Computed values

Task: estimate the DFT (PBEsol) result for RhAl3 [No. 221].
Answer: lowest Γ-point phonon frequency excluding acoustic modes (imaginary reported as negative) 140.3 1/cm, λ_ep 0.316 and electronic mean free path at T = 300 K 10.99 nm

Task: estimate the HSE (33% exact exchange) defect energies with mass action result for CuGaSe2:Li ([Li] = 10^17.2 cm⁻³, growth temperature 915 °C, anion share 1, Cu share 1) (remark: a lower limit).
Answer: solid solubility as log10(atoms/cm³) 21.50

Task: estimate the GFN1-xTB (tight binding) result for 3C-SiC (+1% biaxial strain in the (110) plane).
Answer: theoretical minimum vertical band gap 3.731 eV
Experimentally, unstrained SiC (3C, F-43m) has a smallest direct gap of 6.0 eV (298 K).

Task: estimate the r²SCAN+rVV10 result for FeRuF6 [No. 148].
Answer: crystal density 4.71 g/cc and E_coh 4.36 eV atom⁻¹

Task: estimate the r²SCAN+rVV10 result for NaAlS2 [R-3m].
Answer: crystal density 2.68 g/cc, formation energy with respect to competing phases 17 meV atom⁻¹ and E_coh 4.15 eV atom⁻¹

Q: What does PET-OMAD-S (machine-learned potential) give for matlockite-type BaFCl [P4/nmm]?
A: The Hill shear modulus is 19.00 GPa, the Hill Young's modulus E_H is 49.92 GPa, the second-order elastic constant C11 is 71.53 GPa, the second-order elastic constant C12 is 26.44 GPa, the second-order elastic constant C13 is 35.70 GPa and the second-order elastic constant C33 is 63.08 GPa.
Measurements on BaFCl (P4/nmm) find a C11 of 71.9 GPa (sound velocities), a C12 of 28.2 GPa (sound velocities), a C13 of 31.9 GPa (sound velocities) and a C33 of 65.6 GPa (sound velocities).

Task: estimate the r2SCAN meta-GGA result for UAl2C2 [No. 164].
Answer: average volume per atom 13 Å³ per atom

Q: What does r²SCAN, for the best-conducting or the mean polarisation give for hexagonal Pt2Si (remark: above a zero of ε1 at 1.05 eV that is too damped to count)?
A: The lowest plasmon energy for the most conductive or the average polarisation is 15.88 eV.

Q: What does DFT (PBEsol) give for CaRuB4 [Cmmm]?
A: The electron-phonon resistivity at 300 K is 25 μΩ·cm.

Q: What does r2SCAN meta-GGA give for wurtzite BP (+3% uniaxial strain along [0001], other dimensions held)?
A: The theoretical minimum vertical band gap is 2.769 eV.
Experiment gives BP (F-43m) a smallest direct gap of 4.25 eV (film, photo- and electroreflectance).

Task: estimate the anisotropic Eliashberg theory in PBEsol result for NaIn2 [No. 74].
Answer: anisotropic Eliashberg T_c 2.3 K

Task: estimate the HSE06@PBE result for the (0001) face of Lu2S3 [No. 167] (6.0 Å film).
Answer: theoretical energy band gap 3.0 eV
As measured, bulk Lu2S3 (R-3c) has a band gap of 3.44 eV (295 K, optical absorption edge).